formula, space group, case, theory, remark, result, measured
monoclinic BaPt₄As₆, C2/c, T/K = 300, r2SCAN, -, κph 9.1 W/(m·K); phonon thermal conductivity of the isotopically pure crystal 9.1 W/(m·K); lattice thermal conductivity of a polycrystal with 100 nm grains 4.6 W/(m·K); phonon thermal diffusivity 4.7 mm²/s; volumetric heat capacity at constant volume 1.94 MJ/(m³ K); heat-capacity-weighted anharmonic phonon linewidth as a percentage of frequency 0.45, -
monoclinic PdSO₄, C2/c, T/K = 600, r2SCAN, -, κph 3.3 W/(m·K); phonon thermal conductivity of the isotopically pure crystal 3.3 W/(m·K); lattice thermal conductivity of a polycrystal with 100 nm grains 2.6 W/(m·K); phonon thermal diffusivity 1.3 mm²/s; volumetric heat capacity at constant volume 2.51 MJ/(m³ K); heat-capacity-weighted anharmonic phonon linewidth as a percentage of frequency 5.4, -
orthorhombic K₂ZnGe₂O₆, C222₁, T/K = 300, r2SCAN, -, κph 0.94 W/(m·K); phonon thermal conductivity of the isotopically pure crystal 0.95 W/(m·K); lattice thermal conductivity of a polycrystal with 100 nm grains 0.89 W/(m·K); phonon thermal diffusivity 0.45 mm²/s; volumetric heat capacity at constant volume 2.10 MJ/(m³ K); heat-capacity-weighted anharmonic phonon linewidth as a percentage of frequency 5.1, -
rhombohedral Ni₂PdTiO₆, R3, T/K = 600, r²SCAN+U, -, κph 6.7 W/(m·K); phonon thermal conductivity of the isotopically pure crystal 6.7 W/(m·K); lattice thermal conductivity of a polycrystal with 100 nm grains 4.8 W/(m·K); phonon thermal diffusivity 1.8 mm²/s; volumetric heat capacity at constant volume 3.78 MJ/(m³ K); heat-capacity-weighted anharmonic phonon linewidth as a percentage of frequency 3.4, -
tetragonal YbOBr, P4/nmm, T/K = 600, r²SCAN+rVV10, -, κph 2.8 W/(m·K); phonon thermal conductivity of the isotopically pure crystal 2.8 W/(m·K); lattice thermal conductivity of a polycrystal with 100 nm grains 2.5 W/(m·K); phonon thermal diffusivity 1.4 mm²/s; volumetric heat capacity at constant volume 2.05 MJ/(m³ K); heat-capacity-weighted anharmonic phonon linewidth as a percentage of frequency 3.9, -
monoclinic YIn₂AlS₆, C2/c, T/K = 600, r²SCAN+rVV10, -, κph 0.86 W/(m·K); phonon thermal conductivity of the isotopically pure crystal 0.86 W/(m·K); lattice thermal conductivity of a polycrystal with 100 nm grains 0.74 W/(m·K); phonon thermal diffusivity 0.52 mm²/s; volumetric heat capacity at constant volume 1.65 MJ/(m³ K); heat-capacity-weighted anharmonic phonon linewidth as a percentage of frequency 5.8, -
Cu3VSeS3, R3m, at 600 K, r2SCAN, -, κph 3.9 W/(m·K); phonon thermal conductivity of the isotopically pure crystal 4.0 W/(m·K); lattice thermal conductivity of a polycrystal with 100 nm grains 2.3 W/(m·K); phonon thermal diffusivity 2.0 mm²/s; volumetric heat capacity at constant volume 2.01 MJ/(m³ K); heat-capacity-weighted anharmonic phonon linewidth as a percentage of frequency 3.9, -
monoclinic IrWO₆, P2₁/c, T/K = 600, r2SCAN, "metallic, and in good metals electrons carry most of the heat; the lattice part leaves out scattering by electrons, so may be too high", κph 6.9 W/(m·K); phonon thermal conductivity of the isotopically pure crystal 6.9 W/(m·K); lattice thermal conductivity of a polycrystal with 100 nm grains 6.1 W/(m·K); phonon thermal diffusivity 2.3 mm²/s; volumetric heat capacity at constant volume 2.95 MJ/(m³ K); heat-capacity-weighted anharmonic phonon linewidth as a percentage of frequency 3.9, -
orthorhombic SrMnO₂I, Cmcm, T/K = 600, r²SCAN+U, -, lattice thermal conductivity (κl) along [100] 1.6 W/(m·K); LTC along the b-axis 0.60 W/(m·K); LTC along the c-axis 4.0 W/(m·K), -
LaScSe3, Pnma, at 300 K, r²SCAN+rVV10, -, lattice thermal conductivity (κl) along [100] 1.2 W/(m·K); LTC along the b-axis 2.4 W/(m·K); LTC along the c-axis 1.2 W/(m·K), -
YScSe3, Pnma, at 300 K, r2SCAN, -, lattice thermal conductivity (κl) along [100] 1.9 W/(m·K); LTC along the b-axis 1.6 W/(m·K); LTC along the c-axis 1.5 W/(m·K), -
orthorhombic BaErCuS₃, Cmcm, T/K = 600, r2SCAN, -, κph 1.4 W/(m·K); phonon thermal conductivity of the isotopically pure crystal 1.4 W/(m·K); lattice thermal conductivity of a polycrystal with 100 nm grains 1.2 W/(m·K); phonon thermal diffusivity 0.76 mm²/s; volumetric heat capacity at constant volume 1.79 MJ/(m³ K); heat-capacity-weighted anharmonic phonon linewidth as a percentage of frequency 4.5, -
CsTi2Cl7, P21/m, at 300 K, r²SCAN+U+rVV10, -, lattice thermal conductivity (κl) along [100] 0.46 W/(m·K); LTC along the b-axis 1.3 W/(m·K); LTC along the c-axis 0.58 W/(m·K), -
rhombohedral SmZnPO, R3̄m, T/K = 600, r2SCAN, -, lattice thermal conductivity (κl) along [100] 5.1 W/(m·K); LTC along the b-axis 5.1 W/(m·K); LTC along the c-axis 2.8 W/(m·K), -
monazite-(Nd) (NdPO₄), -, T/K = 300, r2SCAN, -, κph 3.7 W/(m·K); phonon thermal conductivity of the isotopically pure crystal 3.7 W/(m·K); lattice thermal conductivity of a polycrystal with 100 nm grains 2.8 W/(m·K); phonon thermal diffusivity 1.6 mm²/s; volumetric heat capacity at constant volume 2.27 MJ/(m³ K); heat-capacity-weighted anharmonic phonon linewidth as a percentage of frequency 1.7, "thermal conductivity = 4.4 W/(m K) (polycrystal, 323 K)"
orthorhombic CaAl₄Te₇, Pmn2₁, T/K = 300, r²SCAN+rVV10, -, κph 1.6 W/(m·K); phonon thermal conductivity of the isotopically pure crystal 1.6 W/(m·K); lattice thermal conductivity of a polycrystal with 100 nm grains 1.0 W/(m·K); phonon thermal diffusivity 1.4 mm²/s; volumetric heat capacity at constant volume 1.12 MJ/(m³ K); heat-capacity-weighted anharmonic phonon linewidth as a percentage of frequency 1.4, -
Zr2NiRuBi2, I-42d, at 300 K, r2SCAN, -, κph 9.9 W/(m·K); phonon thermal conductivity of the isotopically pure crystal 10 W/(m·K); lattice thermal conductivity of a polycrystal with 100 nm grains 5.6 W/(m·K); phonon thermal diffusivity 5.3 mm²/s; volumetric heat capacity at constant volume 1.87 MJ/(m³ K); heat-capacity-weighted anharmonic phonon linewidth as a percentage of frequency 0.56, -
monoclinic ordered ZnGe₀.₅Si₀.₅N₂, P2₁, T/K = 300, r2SCAN, -, κph 48 W/(m·K); phonon thermal conductivity of the isotopically pure crystal 50 W/(m·K); lattice thermal conductivity of a polycrystal with 100 nm grains 11 W/(m·K); phonon thermal diffusivity 19 mm²/s; volumetric heat capacity at constant volume 2.57 MJ/(m³ K); heat-capacity-weighted anharmonic phonon linewidth as a percentage of frequency 0.66, -
hexagonal NaBeSb, P6₃/mmc, T/K = 600, r2SCAN, -, κph 2.8 W/(m·K); phonon thermal conductivity of the isotopically pure crystal 2.8 W/(m·K); lattice thermal conductivity of a polycrystal with 100 nm grains 2.3 W/(m·K); phonon thermal diffusivity 1.6 mm²/s; volumetric heat capacity at constant volume 1.73 MJ/(m³ K); heat-capacity-weighted anharmonic phonon linewidth as a percentage of frequency 5.8, -
trigonal Hf₂N₂Se, P3̄m1, T/K = 300, r2SCAN, -, κph 15 W/(m·K); phonon thermal conductivity of the isotopically pure crystal 17 W/(m·K); lattice thermal conductivity of a polycrystal with 100 nm grains 11 W/(m·K); phonon thermal diffusivity 6.9 mm²/s; volumetric heat capacity at constant volume 2.22 MJ/(m³ K); heat-capacity-weighted anharmonic phonon linewidth as a percentage of frequency 0.66, -
Sc2WO6, P321, at 600 K, r2SCAN, -, lattice thermal conductivity (κl) along [100] 2.5 W/(m·K); LTC along the b-axis 2.5 W/(m·K); LTC along the c-axis 2.4 W/(m·K), -
monoclinic Tb₄N₂Se₃, C2/m, T/K = 300, r2SCAN, -, κph 5.0 W/(m·K); phonon thermal conductivity of the isotopically pure crystal 5.0 W/(m·K); lattice thermal conductivity of a polycrystal with 100 nm grains 3.3 W/(m·K); phonon thermal diffusivity 3.1 mm²/s; volumetric heat capacity at constant volume 1.60 MJ/(m³ K); heat-capacity-weighted anharmonic phonon linewidth as a percentage of frequency 0.90, -
triclinic La₃TaO₇, P1̄, T/K = 300, r2SCAN, -, lattice thermal conductivity (κl) along [100] 3.6 W/(m·K); LTC along the b-axis 3.0 W/(m·K); LTC along the c-axis 4.5 W/(m·K), -
scheelite HfGeO₄, -, T/K = 600, r2SCAN, -, lattice thermal conductivity (κl) along [100] 6.8 W/(m·K); LTC along the b-axis 6.8 W/(m·K); LTC along the c-axis 5.1 W/(m·K), -